GGA-PBEsol predicts that the tantalum molybdenum silicide Ta3MoSi2 (space group Fmm2) has a volume per atom of 15.4 Å³/atom. r²SCAN gives Ga2Al2GeSb2Te (space group P222) a volume per atom of 27.9 Å³/atom. r²SCAN gives FeZn2 intermetallic (space group Cmcm) a volume per atom of 13.1 Å³/atom. GGA-PBEsol gives indium sulfide (space group C2/m) a volume per atom of 22.8 Å³/atom. As measured, In2S3 (R-3c) has a volume of 21.83 Å³/atom (diffraction). r²SCAN predicts that Mn4Al9 intermetallic (space group P63/mmc) has a volume per atom of 14.7 Å³/atom. r2SCAN+rVV10 predicts that the potassium gadolinium chloride K2GdCl5 (space group Pnma) has a volume per atom of 26.2 Å³/atom. r2SCAN+D3(BJ)-ATM predicts that the scandium iridium gold boride ScIr2AuB2 (space group Cmmm) has a volume per atom of 13.5 Å³/atom. r2SCAN+rVV10 gives ScAlTe3 (space group Cmc21) (no spin) a volume per atom of 31.4 Å³/atom. r2SCAN+rVV10 predicts that the niobium rhodium arsenide Nb3Rh2As2 (space group P-3) has a volume per atom of 16.2 Å³/atom. r2SCAN+rVV10 gives RbLi3Hg4Br12 (space group R32) a volume per atom of 32.0 Å³/atom. r²SCAN predicts that LaBN2 (space group R-3c) has a volume per atom of 13.0 Å³/atom. Experimentally, LaBN2 (P-1) has a volume of 12.64 Å³/atom (diffraction). RPBE predicts that thortveitite-type manganese pyrophosphate (space group C2/m) has a volume per atom of 12.3 Å³/atom. When it is measured, the volume is 11.45 Å³/atom (diffraction). GGA-PBEsol predicts that Cr2B3 (space group Cmcm) (+0.5% uniaxial strain along [010]) has a volume per atom of 7.7 Å³/atom. Experiment gives unstrained Cr2B3 (Cmcm) a volume of 8.10 Å³/atom (diffraction). r2SCAN+D4 gives ordered Ta2Se0.5S0.5 (space group P4mm) a volume per atom of 18.1 Å³/atom. SevenNet-0 (machine-learned potential) gives α-zinc phosphide (space group P42/nmc) (at 15 GPa) a volume per atom of 16.1 Å³/atom. Experiment gives Zn3P2 (P42/nmc) at ambient pressure a volume of 18.59 Å³/atom (diffraction). GGA-PBEsol predicts that Cs4Mg2Pb2As3P (space group Fmm2) has a volume per atom of 33.2 Å³/atom. r2SCAN+rVV10 gives Cs2KScAt6 (space group Fm-3m) a volume per atom of 49.8 Å³/atom. r²SCAN predicts that C15 PrNi2 has a volume per atom of 16.2 Å³/atom. As measured, it has a volume of 16.10 Å³/atom (diffraction). r²SCAN predicts that the chromium cobalt nickel boride Cr4CoNiB4 (space group Pmmn) (2 + 2 superlattice) has a volume per atom of 8.6 Å³/atom. GGA-PBEsol predicts that Ga3PAsSb (space group P3m1) (-1% uniaxial strain along [0001]) has a volume per atom of 23.6 Å³/atom. r2SCAN+rVV10 gives AcHBrCl (space group R3m) a volume per atom of 26.1 Å³/atom. r²SCAN gives the yttrium tungsten boride YW4B (space group C2/m) a volume per atom of 16.9 Å³/atom. r²SCAN gives Sr2MnO3S (space group P4/nmm) a volume per atom of 15.0 Å³/atom. r²SCAN gives Zr2TiN4 (space group C2/m) a volume per atom of 11.4 Å³/atom.